Experimental results

PbTe (cubic, Fm-3m, Z = 4, 299 K) was studied experimentally, and its cell volume equals 269.8 Å³. Pt2Y (Fd-3m, Z = 8) was studied experimentally, and its cell volume equals 434.8 Å³. UBe13 (NaZn13-type cubic, Fm-3c, Z = 8, 7 K, powder XRD) was studied experimentally, and its cell volume equals 1073 Å³. As measured, Li3PO4 (Pnma, Z = 4, diffraction) is found to have a cell volume of 317.7 Å³. Mg3Bi2 (D5_2 (La2O3 type), P-3m1, Z = 1) was studied experimentally, and its cell volume equals 139.5 Å³. As measured, C10H22Cl4Se2Sn (C2/c, 156 atoms per cell, 120 K, diffraction) is found to have a cell volume of 1820 Å³. As measured, Ti(FeGe)6 (P6/mmm, 13 atoms per cell, 2 K, powder neutron diffraction) is found to have a cell volume of 172.8 Å³. As measured, Fe7Th2 (β, Gd2Co7 type, R-3m, hexagonal axes, Z = 6) is found to have a cell volume of 869.2 Å³. SnNbS2 (hexagonal, Sn-intercalated NbS2, P63/mmc, 8 atoms per cell) was studied experimentally, and its cell volume equals 166.2 Å³. As measured, RuTe2 (pyrite type (C2), Pa-3, 12 atoms per cell) is found to have a cell volume of 258.8 Å³. C10H5ClO3 (P-1, Z = 2, 100 K, diffraction) was studied experimentally, and its cell volume equals 416.1 Å³. Sr2ZnWO6 (P21/c, Z = 2, diffraction) was studied experimentally, and its cell volume equals 250.4 Å³. As measured, CdAu2F8 (P4/mcc, 22 atoms per cell, diffraction) is found to have a cell volume of 342.1 Å³. As measured, HfGeS (P4/nmm, Z = 2, diffraction) is found to have a cell volume of 103.5 Å³. As measured, Ti6O11 (C2/m, 34 atoms per cell, diffraction) is found to have a cell volume of 390.2 Å³. Pa3P4 (I-43d, Z = 4, diffraction) was studied experimentally, and its cell volume equals 560 Å³. As measured, Na3Fe(SO4)3 (hexagonal, R-3, hexagonal axes, 114 atoms per cell) is found to have a cell volume of 1407 Å³. Be3Al2(SiO3)6 (beryl, P6/mcc, Z = 2) was studied experimentally, and its cell volume equals 676 Å³. Rb3Bi (Na3As type, P63/mmc, 8 atoms per cell, phase stable below 503 K) was studied experimentally, and its cell volume equals 409.1 Å³. As measured, H2O2 (P41212, 16 atoms per cell, single crystal, 110 K, neutron diffraction) is found to have a cell volume of 125.6 Å³. As measured, MoGe2 (β, I4/mmm, 6 atoms per cell, X-ray diffraction) is found to have a cell volume of 89.95 Å³. NiP3 (skutterudite, Im-3, 32 atoms per cell) was studied experimentally, and its cell volume equals 478 Å³. Ba2TiOF6 (Cc, 40 atoms per cell, diffraction) was studied experimentally, and its cell volume equals 619.4 Å³. EuGa2 (P6/mmm, Z = 1, diffraction) was studied experimentally, and its cell volume equals 73.9 Å³.